Compound; Space group; Case; experimental value; Functional; Remark; Result
BaLa2NiO5; #71; -; -; r2SCAN+U; -; net spin moment 0.00 μ_B/atom
ZrCoNiAl; #216; -; -; HSE06; -; calculated band gap 0.00 eV
Tl2GaCrCl6; #2; -; -; HSE06; -; "calculated E_g^dir 1.90 eV; calculated band gap including spin-orbit coupling 1.89 eV"
SrTiF5; C2/c; at 3 GPa; -; r2SCANh; -; maximum local spin moment 0.756 Bohr magnetons
Cu3Zn4Ga; P-6m2; -; -; r²SCAN; -; ΔH_f -0.07 eV per atom
MnGeO3 ilmenite; -; ε_biax = -0.5% in the (0001) plane; -; r2SCAN+rVV10; -; net spin moment 0.00 μ_B/atom
Fe2NiSn; F-43m; -; -; RPA@PBEsol; doubtful: it includes the strain energy of another functional's geometry; ΔH_f -0.08 eV per atom
Mg10Ir19B16; #217; (100) face, outermost layer a half-occupied layer of B, subsurface 2 B and 2 Ir and, on the other side, outermost layer a half-occupied layer of B, subsurface Mg; -; r²SCAN; -; "average surface formation energy 1.93 J/m²; mean direction-averaged surface stress (tensile positive) 1.8 N/m"
Ba2Zn3; #164; -; -; HSEsol+SOC; -; calculated band gap 0.00 eV
ZrCuSn2; P4/nmm; -; -; PBEsol with spin–orbit coupling; -; "rms electron speed at E_F 0.51 ×10⁶ m/s; logarithmic moment ω_ln of the Eliashberg function 12 meV; λ-weighted rms phonon frequency √⟨ω²⟩ 15 meV; λ⟨ω²⟩ 110 meV²; phonon energy at which the cumulative electron-phonon coupling λ(ω) reaches half its total 13 meV; energy of the highest-frequency phonon mode 27 meV"
hexagonal Ti5Si3; -; -; bulk modulus 140 GPa (single crystal, Hill average of elastic constants measured by resonance); AM05; -; bulk elastic modulus 151 GPa
C4H16Cl2CuN4O8; #2; -; -; r2SCAN+U+rVV10; -; "average Bader volume of N 12.2 Å^3; average Bader volume of H 4.8 Å^3; average Bader volume of Cu 10.2 Å^3; average Bader volume of C 7.8 Å^3; average Bader volume of O 15.8 Å^3; average Bader volume of Cl 5.4 Å^3"
Pb2Hf4O11; P-1; -; -; r²SCAN; -; "area-weighted mean surface energy from the Wulff construction 0.76 J/m²; largest {hkl} Wulff area fraction 48 %; flatness of the Wulff construction 1.97; elongation of the Wulff shape 1.22; sphericity (Wulff construction) 0.80; formation energy of a 5 nm nanoparticle -2.837 eV per atom"
GdRu3B2; #191; -; -; r²SCAN; -; "Ru–B nearest-neighbor distance 2.19 Å; shortest Gd–Gd bond length 3.02 Å"
Hf2VMo2; #166; +1.2% uniaxial deformation along [11-20]; -; r²SCAN; -; "DOS near E_F (about ±0.2 eV) 1.031 states/eV per atom; strain energy 0.838 meV per atom; σ (uniaxial, tension positive) 1.373 GPa"
CaMgF4; #36; -; -; r²SCAN; -; "hull distance 63 meV per atom; atomization energy per atom 5.20 eV per atom; volumetric mass density 3.15 g/cm^3"